Computed values

crystal & symmetry & case & functional & result & lab value \\
\hline
rocksalt BaSe & - & -1% biaxial strain parallel to (001) & DFT (PBEsol) & bulk elastic modulus 44 GPa & unstrained BaSe (Fm-3m): bulk modulus 43.4 GPa \\
La2ErO3(BO3) & C2/m & - & DFT (PBE) & ΔE$_{f}$ -3.24 eV/atom & - \\
Cu2 Ga1 Sc1 & Fm-3m, no. 225 & at the lattice parameters of ScNi$_{2}$Ga & PET-OMAD-S (machine-learned potential) & shear modulus (VRH average) 49.30 GPa; Young's modulus (Voigt–Reuss–Hill average) 133.0 GPa; elastic tensor component C$_{11}$ 177.4 GPa; elastic tensor component C$_{12}$ 131.1 GPa; elastic tensor component C$_{44}$ 81.21 GPa; ν$_{H}$ 0.349 & - \\
Pt1 S1 & P4$_{2}$/mmc, no. 131 & -2.25% [001] uniaxial strain & DFT (PBEsol) & strain averaged over the two transverse directions 1.148 % & - \\
Al1 As2 In2 P1 & I-4m2, no. 119 & - & DFT (PBEsol) & direction-averaged hole mass m$_{h}$ (harmonic mean) 0.109 m_e; shear modulus (VRH average) 32.46 GPa; Young's modulus (Voigt–Reuss–Hill average) 83.41 GPa; elastic tensor component C$_{11}$ 115.1 GPa; elastic tensor component C$_{12}$ 28.94 GPa & - \\
Hg1 Pb2 Te3 & P-3m1, no. 164 & - & r2SCAN meta-GGA & calculated band gap 0.00 eV & - \\
SnSTe & P3m1 & sheet, 1 layer & r2SCAN+D3(BJ) & energy of cleavage 0.32 J/m^2 & - \\
half-Heusler VFeSb & - & at p = 6 GPa & DFT (PBEsol) & minimum optical phonon frequency ω$_{min}$ at the Γ point (imaginary modes negative) 238.0 cm-1; mean phonon thermal conductivity κ$_{ph}$ at a temperature of 300 K 29.08 W/(m K); average lattice thermal conductivity of the isotopically pure crystal at room temperature 29.46 W/(m K) & VFeSb (half-Heusler, F-43m) at ambient pressure: thermal conductivity 13 W/(m K) (298 K) \\